Task: estimate the LDA result for α-Sn (Fd-3m, cubic).
Answer: mean atomic volume 34 Å³ per atom
Experiment gives it a volume of 34.19 Å³/atom (diffraction).

Q: What does PBE give for α-La2S3?
A: The mean atomic volume is 25 Å³ per atom.
In experiments on it, the volume is 25.78 Å³/atom (diffraction).

Q: What does r2SCAN give for LiAgAl2 (P4/mmm, tetragonal)?
A: The mean atomic volume is 16 Å³ per atom.

Task: estimate the r2SCAN result for AuAg2In (P3m1, trigonal).
Answer: mean atomic volume 19 Å³ per atom